DFT results

compound, space group, system, theory, remark, volume [Å³/atom], measured
beta-cristobalite SiO2, I-42d, +1.5% biaxial strain in the (001) plane, BKS (force field), doubtful, 17.1, unstrained SiO2 (P3121): volume = 12.62 Å³/atom (diffraction)
LiIrF₄, P2₁2₁2, -, r²SCAN+U, -, 11.1, -
Ti₃Te, Pm3̄m, -, r²SCAN, -, 17.6, -
BaMg₂Sb₂, P3̄m1, -, r²SCAN+rVV10, -, 32.2, volume = 31.92 Å³/atom (diffraction)